First-principles data

r2SCAN gives Ca8Ag2In in Cm an average net Bader charge per Ca atom of 1.16 e, an average net Bader charge per Ag atom of -3.07 e and an average net Bader charge per In atom of -3.14 e.
r2SCAN gives a neutral silicon vacancy defect (Vac_Si) in Ag2SiO3 in P212121 (Si-rich chemical potentials) (remark: ends as Ag on Si's site beside a vacancy of Ag) an unrelaxed formation energy E_f of 14.23 eV and a change in total magnetization of 2 Bohr magnetons.
PBEsol predicts that CaAu2Sn7 in I4/mmm (uniaxially strained by +2.25% along [001], zero transverse strain) (remark: doubtful) has an energy relative to the unstrained structure of 2.609 meV per atom.
r2SCAN gives WMnB in C2/m a density of states at the Fermi energy including spin-orbit interaction of 0.31 per eV per atom and a cohesion energy calculated with SO coupling of 5.90 eV atom⁻¹.
LDA predicts that a neutral lead vacancy defect (Vac_Pb) (9-fold site) in Sr5Pb3F in Fmmm (36-atom supercell, elemental reference states) (remark: doubtful: it includes the strain energy of another functional's geometry) has a defect formation energy of 1.38 eV.
r²SCAN shifted to the HSE06 gap predicts that scheelite-type CaZnF4 has a direct optical absorption onset E_onset at 1 μm⁻¹ of 7.83 eV, a calculated absorption edge offset above E_g of 0.07 eV, a direct optical absorption onset E_onset at 10 μm⁻¹ of 8.60 eV, a direct contribution to the absorption coefficient at 589 nm of 0.00 per μm and a limiting efficiency of a 0.5-micrometre-thick solar cell based on the direct absorption spectrum of 0.0 %.
r2SCAN gives PbAg2GeS3Se in P21 a calculated E_g of 0.96 eV.
Experimentally, ZrSiO4 (zircon, tetragonal, I41/amd) has a bulk modulus of 227 GPa (single crystal, high-pressure single-crystal XRD). PBEsol gives reidite (ZrSiO4) a bulk modulus B_0 of 244 GPa.
r²SCAN, at 300 K with vibrations predicts that Ca3V2O8 in C2/c has a mean atomic volume at T = 300 K (r²SCAN, lattice vibrations included) of 12.83 A^3/atom.
r2SCAN gives the Mössbauer signal from 193Ir nuclei in VFeCoIr in Pmmm an Ir IS vs. Ir metal of 1.39 mm/s.
r²SCAN with HSE06 band edges predicts that lithium substituting for calcium (Li_Ca) in petedunnite (CaZnSi2O6) in C2/c (remark: further charges may be stable) has a no-phonon line energy for electron trapping by the defect in charge state 0 of 4.89 eV, a Franck–Condon relaxation energy on electron trapping by the 0 charge state of 1.33 eV, a mean phonon energy ħω for electron capture at q = 0 of 78 meV, a HR factor S, lower limit (e⁻ capture, charge state 0) of 17.0, a classical barrier for nonradiative electron capture in the 0 charge state of 2.40 eV and a free-to-bound emission peak (radiative electron capture, initial q = 0) of 3.57 eV.
r²SCAN+rVV10 gives SiSeS in P21/c an enthalpy of formation of -0.62 eV atom⁻¹.
PBEsol+DMFT gives Sn substituting for Ge in A15 V3Ge in Pm-3n (1 in 8) a largest lasting magnetic moment of any d shell in the paramagnetic regime of 0.335 Bohr magnetons and a largest equal-time local magnetic moment of any d shell of 1.909 Bohr magnetons.
r2SCAN predicts that Pd6Ge2As in P-62m has a CIE 1976 lightness of 81, a CIE 1976 a* coordinate of -2, a b* of 6 and a C*_ab of 7.
r²SCAN+U gives CaNiP4O12 in C2/c a largest on-site spin moment (sphere-integrated) of 1.75 Bohr magnetons, an average spin splitting in the highest 1 eV of occupied states of 0.022 eV, an average spin splitting within 1 eV above the conduction band minimum of 0.004 eV and a relative energy of the lowest-lying non-altermagnetic spin structure (lowest altermagnet taken as zero) of 0.0 meV per magnetic atom.
PBEsol predicts that PbSi2Ge3 in Imm2 has a near-Fermi-level density of states (DOS, window half-width ≈ 0.2 eV) of 0.081 states/eV per atom, a Hill-averaged shear modulus G_H of 39.04 GPa, a Young's modulus (Voigt–Reuss–Hill average) of 97.14 GPa, a ν (Hill average) of 0.244, a longitudinal acoustic velocity (polycrystalline average) of 4.569 km s⁻¹ and an isotropic aggregate V_S of 2.658 km s⁻¹.